Measured properties

ScSnPd2 (Fm-3m, Z = 4, diffraction) | experimental | cell volume V 275 Å³, or 17.19 Å³ per atom
CaH12S2O9 (P-1, Z = 2, 293 K, diffraction) | experimental | cell volume V 461.3 Å³, or 9.61 Å³ per atom
ThS (NaCl type, Fm-3m, Z = 4) | experimental | cell volume V 182.3 Å³, or 22.79 Å³ per atom
Na6P2H2O9 (C2/c, Z = 4, diffraction) | experimental | cell volume V 862.2 Å³, or 11.35 Å³ per atom
Ce2Ga12Pd (P4/nbm, 30 atoms per cell, diffraction) | experimental | cell volume V 579.3 Å³, or 19.31 Å³ per atom
RbNa2Fe3P4ClO14 (C2/c, 100 atoms per cell, 293 K, diffraction) | experimental | cell volume V 1299 Å³, or 12.99 Å³ per atom
MnTe2O5 (P42/nbc, Z = 8, diffraction) | experimental | cell volume V 1014 Å³, or 15.85 Å³ per atom
UOCl (PbFCl type, P4/nmm, Z = 2) | experimental | cell volume V 109.6 Å³, or 18.27 Å³ per atom
CeNi2 (Fd-3m, Z = 8, diffraction) | experimental | cell volume V 377.1 Å³, or 15.71 Å³ per atom
Mg3Si2H4O9 (P31m, Z = 1, diffraction) | experimental | cell volume V 178.3 Å³, or 9.90 Å³ per atom
Rb6O (P63/m, Z = 4, single crystal, 223 K, X-ray diffraction) | experimental | cell volume V 1859 Å³, or 66.38 Å³ per atom
RbFeCl4 (Pnma, 24 atoms per cell, 293 K, diffraction) | experimental | cell volume V 745.9 Å³, or 31.08 Å³ per atom
ZrFe2 (C15, Fd-3m, Z = 8) | experimental | cell volume V 352.6 Å³, or 14.69 Å³ per atom
Ba2MnF6 (trigonal high-pressure modification, K2GeF6 type, P-3m1, 9 atoms per cell, quenched from 40 kbar and 800 C, X-ray powder diffraction) | experimental | cell volume V 139.3 Å³, or 15.47 Å³ per atom
K2GdF (Pnma, 16 atoms per cell, diffraction) | experimental | cell volume V 529.2 Å³, or 33.08 Å³ per atom